Calculated properties

LiNbO3-type MgTiO3 (R3c)
functional: r²SCAN with HSE06 band edges
p-type limit of E_F − E_V: 2.26 eV
n-type Fermi-level limit below the conduction band edge: 0.56 eV

gallium arsenide (P4_2/mnm, #136)
functional: r²SCAN+rVV10 shifted to the HSE06 gap
n_⊥c (λ = 589 nm): 3.60
real part of the refractive index for E ∥ c at 589 nm: 3.48
experiment: GaAs (F-43m): refractive index 3.37 (near infrared); GaAs (cubic -43m, F-43m): refractive index 3.6

Cu2Ca3SrO6 (Cm, #8)
functional: r²SCAN shifted to the HSE06 gap
real part of the refractive index for E ∥ c at 589 nm: 1.88
refractive index n at 589 nm for polarisation normal to (100): 2.03
n (E ∥ b, λ = 589 nm): 2.71

NaPdAlF6 (P-31c)
functional: r²SCAN shifted to the HSE06 gap
RI (long-wavelength limit): 1.47
optical dielectric constant: 2.17
589 nm refractive index: 1.49
long-wavelength refractive-index anisotropy: 0.057
birefringence at 589 nm: 0.063
Abbe number (ν_d): 54

Mn2Na4O5 (Fddd, #70), at a temperature of 600 K
functional: r²SCAN+U
50% quantile of the κ_L-weighted phonon frequency distribution for a 100 nm grain size: 102 cm⁻¹
90% quantile of the κ_L-weighted phonon frequency distribution for a 100 nm grain size: 286 cm⁻¹

UCa2S4 (Pbam, #55)
functional: r2SCAN
effective density of states for holes at T = 300 K: 2.3e+20 cm^-3
energy separation to the next valence band of the same spin: 0.00 eV
energy distance to the opposite-spin VBM: 1.58 eV

Tl2ZnCl4 (P21/m)
functional: r²SCAN+rVV10
effective hole mass along a direction tilted 9° from the normal to the b–c plane: 1.1 m0
hole eff. mass (9° from c): 2.3 m0
hole eff. mass (b direction): 4.3 m0

BiNaK2Cl6 (P2_1/c, #14)
functional: r²SCAN+rVV10
potassium electric field gradient (V_zz): -0.79 ×10²¹ V/m²
asymmetry parameter η of the K EFG tensor: 0.54
size of the K NMR quadrupolar coupling C_Q: 1.15 MHz
max. NQR freq. (K): 0.601 MHz
sodium electric field gradient (V_zz): 0.189 ×10²¹ V/m²
asymmetry parameter η of the Na EFG tensor: 0.83

ordered Ga0.2Al0.8P (Imm2, #44)
functional: HSE06
computed smallest valence-to-conduction band separation at the same k-point: 2.31 eV
computed E_g (with SOC): 2.25 eV

Pca21 PtGeSe(010) on P-4m2 InGaAs2(001) [zincblende (100)]
functional: r²SCAN+rVV10 with HSE06 band edges
valence band lineup (PtGeSe measured from InGaAs2): -0.45 eV
conduction band lineup (PtGeSe measured from InGaAs2): -0.11 eV

In4Rh5Na (C2/m, #12)
functional: PBEsol
theoretical density: 10.28 g/cm³
decomposition energy (negative if stable): 32 meV atom⁻¹
density of states at the Fermi energy: 0.32 per eV per atom

AuCuPd2 (R3m, #160)
functional: r2SCAN
unscreened Drude ħω_p: 6.06 eV
minimum Drude plasma frequency over polarization directions: 5.35 eV
localized surface plasmon resonance quality factor −ε_1/ε_2 at 633 nm: 0.57
opaque-surface solar absorptance α_sol: 32 %
T_vis of a 10 nm film: 25 %
hyperbolic bandwidth: 0.00 eV

h-boron nitride (P6_3/mmc, #194)
functional: LDA
remark: doubtful: the differences between the cells may be largely numerical noise or rounding; without LO-TO splitting
highest-frequency Γ mode without LO–TO splitting: 1388 cm⁻¹
experiment: highest zone-centre phonon 1366 cm⁻¹ (hexagonal, AA' stacking, Raman spectroscopy)

Ni3Pr2Ge5 (Ibam, #72)
functional: r2SCAN
E_f: -0.67 eV atom⁻¹

CuLa2KSe4 (Cmcm, #63)
functional: r²SCAN+rVV10 shifted to the HSE06 gap
real part of the refractive index for E ∥ a at 589 nm: 2.69
n (E ∥ b, λ = 589 nm): 2.61
real part of the refractive index for E ∥ c at 589 nm: 2.76

iodine pentafluoride (Cmc2_1, #36), under 3 GPa pressure
functional: HSE06+D3
mean atomic volume: 14.4 Å³/atom
experiment: IF5 (C2/c) at ambient pressure: volume 15.91 Å³/atom (diffraction)

Sr3Zn2Al3 (Cmcm)
functional: r2SCAN
unscreened Drude ħω_p: 2.97 eV
minimum Drude plasma frequency over polarization directions: 1.97 eV
lowest plasmon frequency: 10.87 eV
localized surface plasmon resonance quality factor −ε_1/ε_2 at 633 nm: 0.04
opaque-surface solar absorptance α_sol: 45 %
T_vis of a 10 nm film: 28 %

MgGa3 (Pm-3m)
functional: r2SCAN
min. optical phonon freq. at Γ (imag. as negative): 100.1 cm⁻¹

SnZrSc2N (P4/mmm, #123)
functional: r2SCAN
density of states at the Fermi energy including spin-orbit interaction: 0.83 per eV per atom

I-42d ZnSiAs2(110) covered by F-43m AlP(110)
functional: r²SCAN+rVV10
remark: not checked against measurements
valence band lineup (AlP measured from ZnSiAs2): -0.98 eV
conduction band lineup (AlP measured from ZnSiAs2): -0.43 eV

CrZrB4 (Cmmm, #65)
functional: r2SCAN
orbital-resolved DOS at E_F for Zr 4d (eV⁻¹ per Zr atom): 0.31
orbital-resolved DOS at E_F for Cr 3d (eV⁻¹ per Cr atom): 0.73
orbital-resolved DOS at E_F for B 2p (eV⁻¹ per B atom): 0.057

Ce2N2Se (P-3m1, #164)
functional: r²SCAN shifted to the HSE06 gap
computed absorption edge offset above E_g: 0.23 eV
energy at which direct absorption first reaches 10 per micrometre: 2.19 eV
optical absorption coefficient for vertical transitions at a wavelength of 589 nm: 0.33 per μm
ideal solar conversion efficiency of a 0.5 micron thick PV cell without phonon-assisted absorption: 18.6 %

Ir6Ni5V (Immm, #71)
functional: r2SCAN
minimum nickel–iridium bond distance d_min: 2.55 Å
minimum vanadium–iridium bond distance d_min: 2.59 Å

TiAg4Te4 (I-42m, #121)
functional: r²SCAN+rVV10
computed smallest valence-to-conduction band separation at the same k-point: 1.33 eV
computed E_g (with SOC): 1.02 eV